DFT results

Task: estimate the DFT (r2SCAN) result for PdLu (Cmcm) (at the lattice parameters of YPd).
Answer: softest optical mode frequency at q = 0 (negative if unstable) 79.26 1/cm

Q: What does DFT (r2SCAN) give for PtRh2Ti3 (Cmmm)?
A: The g(EF) is 0.86 per eV per atom.

Q: What does DFT (r2SCAN) give for CuNi3Sr2As4 (P-4m2)?
A: The g(EF) is 0.44 per eV per atom.

Task: estimate the DFT (r2SCAN) result for TaZnO3 (P-1).
Answer: average atomic basin volume of zinc from Bader analysis 16.5 Å3, average atomic basin volume of tantalum from Bader analysis 9.3 Å3 and average atomic basin volume of oxygen from Bader analysis 14.2 Å3

Q: What does r²SCAN+rVV10 with HSE06 band edges give for an In-on-P antisite in In2Ba3P4 (C2/c) (Wyckoff site 8f, x = 0.12, y = 0.33, z = 0.03, optimal growth conditions for forming this defect) (remark: further charges may be stable)?
A: The formation energy E_f of the defect with charge -2 for a Fermi level at the top of the valence band is 4.47 eV.

Task: estimate the DFT (r2SCAN) result for V2MnGa (Immm).
Answer: elastic tensor component C11 131 GPa, elastic tensor component C12 80.7 GPa, elastic tensor component C13 69.7 GPa, elastic tensor component C22 189 GPa, elastic tensor component C23 65.7 GPa and elastic tensor component C33 177 GPa

Task: estimate the r²SCAN+SOC result for KZrF5 (P-1).
Answer: r²SCAN energy gap with spin-orbit interaction 6.54 eV

In experiments on InAs (F-43m), the volume is 27.79 Å³/atom (diffraction).
Task: estimate the optB86b-vdW result for cubic InAs (F-43m).
Answer: volume per atom 28.8 Å³/atom

Task: estimate the DFT (r2SCAN) result for Co5NbTi4 (P4/mmm) ((100) in-plane biaxial strain of -1.6%) (remark: doubtful).
Answer: net spin moment 0.49 Bohr magnetons per atom

Task: estimate the SCAN+rVV10 result for Ta2YLaO8 (P2).
Answer: E_onset (α = 10 μm⁻¹) 4.986 eV, reflectance (589 nm) 13.91 %, refractive index at a wavelength of 589 nm 2.190, extinction coefficient κ (λ = 589 nm) 0.000, refractive index at a wavelength of 193 nm 2.495 and extinction coefficient κ (λ = 193 nm) 1.038

Task: estimate the HSE06+SOC result for the interface of Ga0.8125Al0.1875As with GaAs, (001) orientation, at the in-plane lattice constant of GaAs.
Answer: conduction-band edge of the second layer above that of the first layer -0.119 eV, valence-band edge of the first layer above that of the second layer -0.110 eV, calculated Eg(first layer) 1.534 eV and calculated Eg(second layer) 1.304 eV

Q: What does hybrid DFT (HSE06) give for OsRbSbO6 (Imma)?
A: The calculated minimum direct energy gap is 1.34 eV.